- Sb3Ga4P6As (R3m): DFT-HSE06 computed band gap 0.0 eV
- MnCoSe2 (P-4m2): GW (G₀W₀@HSE06) computed band gap 1.5 eV
- C14H12O2 (P-1): DFT-HSE06 computed band gap 3.6 eV
- magnesium metaborate (C2/c): DD-r2SCANH computed band gap 11.1 eV
- UKCsS3 (C2/c): DFT-HSE06 computed band gap 2.5 eV
- W2PbSrSe8 (I-4): evGW0@r2SCAN computed band gap 1.4 eV
- MgTa2O6 (P42/mnm), +1.6% uniaxial strain along [110], other dimensions held: DFT-HSE06 computed band gap 4.4 eV; vs experiment: MgTa2O6 (P42/mnm): optical gap = 4.28 eV (at an unstated temperature, from the absorption edge in transmission, on a single crystal)
- Ta2NaKO6 (Amm2): HSE06@PBE computed band gap 4.0 eV
- Sc2CF2 (P-3m1), sheet, 2 layers: r2SCAN+rVV10 computed band gap 1.3 eV
- LiPtAl2 (Fm-3m): DFT-PBEsol computed band gap 0.0 eV
- TiRu2Ge (P63/mmc): DFT-HSE06 computed band gap 0.0 eV
- Ru2La6N (P21/c): DFT-r2SCAN computed band gap 0.0 eV
- Pb2EuP2 (R-3m): DFT-HSE06 computed band gap 0.0 eV
- Ba3Ce2UN6 (C2/m): DFT-HSE06 computed band gap 0.0 eV
- Na2Zn3Se4O12 (C2/c): HSEsol computed band gap 5.2 eV
- Ca4Zn2SbAsBi2 (Cm): DFT-HSE06 computed band gap 0.7 eV
- GaIn4Mg2 (P1): DFT-r2SCAN computed band gap 0.0 eV
- InAg2Au3 (P-6m2), [11-20], [0001] shear strain component = +2.25%: DFT-HSE06 computed band gap 0.0 eV
- C6H14CuO8 (P21/c): DFT-HSE06 computed band gap 4.4 eV
- Ca0.369Mg0.631O (Fm-3m), random mixed crystal: DFT-HSE06 computed band gap 5.9 eV
- Zn5ZrMg4(110) slab (P4/mmm), d_slab = 6.8 Å: DFT-HSE06 computed band gap 0.0 eV
- tetragonal trizinc diphosphide: GW (G₀W₀@r2SCAN) computed band gap 1.0 eV; vs experiment: band gap = 1.5 eV
- InBi (Pmmn): HISS+SOC computed band gap 0.0 eV
- CuAl0.375Ga0.625S2 (I-42d), random mixed crystal: DFT-HSE06 computed band gap 2.5 eV